First-principles data

hexagonal FeInO3 was studied in harmonic phonons (r²SCAN+U, with PBEsol+U's Born charges), where its largest imaginary phonon frequency (r2SCAN+U, reported as negative, 0 if none) equals 0 cm^-1, its upper limit of the r²SCAN+U phonon spectrum equals 661 cm^-1, its average phonon frequency (r2SCAN+U) equals 346 cm^-1, its first phononic bandgap edge ratio f_upper/f_lower from r2SCAN+U (1 when there is no gap) equals 1, its zero-point vibrational energy (ZPVE) calculated with r2SCAN+U equals 64.4 meV per atom and its phonon entropy at 298 K calculated with r²SCAN+U equals 95.0 J/(mol K).
Within r2SCAN meta-GGA, LaTaCo (P4/nmm, tetragonal) is found to have a ΔE_hull of 106 meV per atom, an atomization energy per atom of 5.57 eV per atom, a DOS at EF of 0.79 per eV per atom, an unrenormalised electronic heat capacity coefficient of 5.58 mJ/(mol K²), a mass density of 10.01 g/cm³ and a DFT+SOC formation energy of -0.038 eV per atom.
Within r2SCAN meta-GGA, Ag2MnInS4 (I-4) is found to have a ΔE_hull of 45 meV per atom, an atomization energy per atom of 3.45 eV per atom, a DOS at EF of 0.44 per eV per atom, an unrenormalised electronic heat capacity coefficient of 8.32 mJ/(mol K²) and a mass density of 4.62 g/cm³.
Within r2SCAN meta-GGA, Lu3Ru2Ge3 (Cmcm, orthorhombic) is found to have a ΔE_hull of 0.0 meV per atom, an atomization energy per atom of 5.48 eV per atom, a DOS at EF of 0.33 per eV per atom, an unrenormalised electronic heat capacity coefficient of 6.16 mJ/(mol K²) and a mass density of 10.35 g/cm³.
ordered Pd4Te0.5Se0.5 (C2, monoclinic) (+2% biaxial strain in the (001) plane) was studied in PBEsol+DMFT, where its Sommerfeld coefficient γ equals 8.410 mJ/(mol K²).
Within r²SCAN+rVV10, CuS2O6F2 (P-1, triclinic) is found to have an isochoric heat capacity CV at T = 50 K of 43 J/(mol K), an isochoric heat capacity CV at T = 100 K of 88 J/(mol K), an isochoric heat capacity CV at T = 200 K of 143 J/(mol K), an isochoric heat capacity CV at T = 298 K of 179 J/(mol K), an isochoric heat capacity CV at T = 600 K of 234 J/(mol K) and an isochoric heat capacity CV at T = 1000 K of 257 J/(mol K).
Y3Mg11 (Immm, orthorhombic) was studied in r2SCAN meta-GGA, where its ΔE_hull equals 60 meV per atom, its atomization energy per atom equals 2.26 eV per atom, its DOS at EF equals 0.65 per eV per atom, its unrenormalised electronic heat capacity coefficient equals 21.4 mJ/(mol K²) and its mass density equals 2.50 g/cm³.
Fe6CoPt12 (R-3, rhombohedral) was studied in r2SCAN meta-GGA, where its ΔE_hull equals 51 meV per atom, its atomization energy per atom equals 5.57 eV per atom, its DOS at EF equals 0.69 per eV per atom, its unrenormalised electronic heat capacity coefficient equals 31.0 mJ/(mol K²), its mass density equals 16.64 g/cm³ and its DFT+SOC formation energy equals -0.240 eV per atom.
La2Cu2O2SeS (P4mm, tetragonal) was studied in r2SCAN meta-GGA, where its 50 K vibrational entropy equals 35.2 J/(mol K), its 100 K vibrational entropy equals 98.4 J/(mol K), its 200 K vibrational entropy equals 197.6 J/(mol K), its 298 K vibrational entropy equals 266.4 J/(mol K), its 600 K vibrational entropy equals 398.4 J/(mol K) and its 1000 K vibrational entropy equals 499.2 J/(mol K).
MoAl (Cmmm, orthorhombic) was studied in PET-OMAD-S (machine-learned potential), where its lowest ω_opt(Γ) (< 0 if imaginary) equals 89.08 cm^-1, its linear CTE α_avg (300 K) equals 7.872 10⁻⁶/K, its Grüneisen coefficient at a temperature of 300 K equals 1.765, its constant-pressure heat capacity (Cp) at 300 K equals 45.06 J/(mol K) and its absolute entropy at 298.15 K equals 51.30 J/(mol K).
Within r2SCAN meta-GGA, CuInSn4 (C2/c, monoclinic) is found to have a ΔE_hull of 164 meV per atom, an atomization energy per atom of 3.08 eV per atom, a DOS at EF of 0.41 per eV per atom, an unrenormalised electronic heat capacity coefficient of 5.82 mJ/(mol K²), a mass density of 7.28 g/cm³ and a DFT+SOC formation energy of 0.147 eV per atom.
Within r2SCAN meta-GGA, NiCu2Zn2 (Cmmm, orthorhombic) is found to have a ΔE_hull of 93 meV per atom, an atomization energy per atom of 3.14 eV per atom, a DOS at EF of 0.26 per eV per atom, an unrenormalised electronic heat capacity coefficient of 3.05 mJ/(mol K²) and a mass density of 8.61 g/cm³.
PdSe (P42/mmc, tetragonal) was studied in PBEsol+DMFT, where its Sommerfeld coefficient γ equals 0.920 mJ/(mol K²).
Within r2SCAN meta-GGA, La2ZnSi2 (P4/mbm, tetragonal) is found to have a ΔE_hull of 131 meV per atom, an atomization energy per atom of 4.36 eV per atom, a DOS at EF of 0.47 per eV per atom, an unrenormalised electronic heat capacity coefficient of 5.50 mJ/(mol K²) and a mass density of 5.48 g/cm³.
Within r2SCAN meta-GGA, KLiTmF5 (P21/c, monoclinic) is found to have an isochoric heat capacity CV at T = 50 K of 31.2 J/(mol K), an isochoric heat capacity CV at T = 100 K of 83.2 J/(mol K), an isochoric heat capacity CV at T = 200 K of 145.6 J/(mol K), an isochoric heat capacity CV at T = 298 K of 170.4 J/(mol K), an isochoric heat capacity CV at T = 600 K of 191.2 J/(mol K) and an isochoric heat capacity CV at T = 1000 K of 196.8 J/(mol K).
Within r²SCAN+U, ZnCr2O4 (Fd-3m) is found to have a 50 K vibrational entropy of 3.5 J/(mol K), a 100 K vibrational entropy of 18.9 J/(mol K), a 200 K vibrational entropy of 63.0 J/(mol K), a 298 K vibrational entropy of 106.4 J/(mol K), a 600 K vibrational entropy of 208.6 J/(mol K) and a 1000 K vibrational entropy of 292.6 J/(mol K). In the lab, it shows a standard entropy of 127 J/(mol K) (298.15 K, integration of low-temperature adiabatic calorimetry).
Within r²SCAN, harmonic, CaNi4P2 (P42/mnm, tetragonal) is found to have a harmonic vibrational entropy at 298 K from r2SCAN of 180.6 J/(mol K), a r2SCAN maximum zone-center phonon frequency without the nonanalytic correction of 381 cm^-1, a r2SCAN most negative phonon frequency (0 if no imaginary modes) of 0 cm^-1, a r2SCAN frequency of the lowest optical mode at Γ (negative values denote imaginary frequencies) of 123 cm^-1, a r2SCAN phonon frequency averaged over all modes of 228 cm^-1 and an E_ZPE (r2SCAN) of 42.4 meV per atom.
LaAgOTe (P4/nmm, tetragonal) (element: Ag) was studied in r²SCAN, harmonic, at constant volume, where its harmonic heat capacity CV at 298 K (r2SCAN) equals 93.2 J/(mol K).
Within r²SCAN+rVV10, La4PtSe2S (P2/m, monoclinic) is found to have a ΔE_hull of 33 meV per atom, an atomization energy per atom of 5.97 eV per atom, a DOS at EF of 0.58 per eV per atom, an unrenormalised electronic heat capacity coefficient of 10.96 mJ/(mol K²), a mass density of 7.09 g/cm³ and a DFT+SOC formation energy of -2.025 eV per atom.
Within r²SCAN+rVV10, amorphous 76.6SiO2·17TiO2·6.4Al2O3 (remark: a learned potential made the glass) is found to have a phonon entropy Sph (T = 300 K) of 1.78 k_B per atom and a zero-point energy (ZPE) of 98.5 meV per atom.
V7O13 (P-1, triclinic) was studied in r2SCAN meta-GGA, where its ΔE_hull equals 1 meV per atom, its atomization energy per atom equals 6.14 eV per atom, its DOS at EF equals 0.26 per eV per atom, its unrenormalised electronic heat capacity coefficient equals 12.4 mJ/(mol K²) and its mass density equals 4.72 g/cm³.
Within r2SCAN meta-GGA, Co4ZnGe2 (R-3m, rhombohedral) is found to have a ΔE_hull of 177 meV per atom, an atomization energy per atom of 3.92 eV per atom, a DOS at EF of 0.43 per eV per atom, an unrenormalised electronic heat capacity coefficient of 7.00 mJ/(mol K²) and a mass density of 8.67 g/cm³.
WMoPt2 (Pmm2) was studied in PBEsol+DMFT, where its Sommerfeld coefficient γ equals 7.428 mJ/(mol K²).
Within r2SCAN meta-GGA, Ag2Au5Ga (Pbam, orthorhombic) is found to have a ΔE_hull of 28 meV per atom, an atomization energy per atom of 3.29 eV per atom, a DOS at EF of 0.28 per eV per atom, an unrenormalised electronic heat capacity coefficient of 5.20 mJ/(mol K²), a mass density of 15.25 g/cm³ and a DFT+SOC formation energy of -0.075 eV per atom.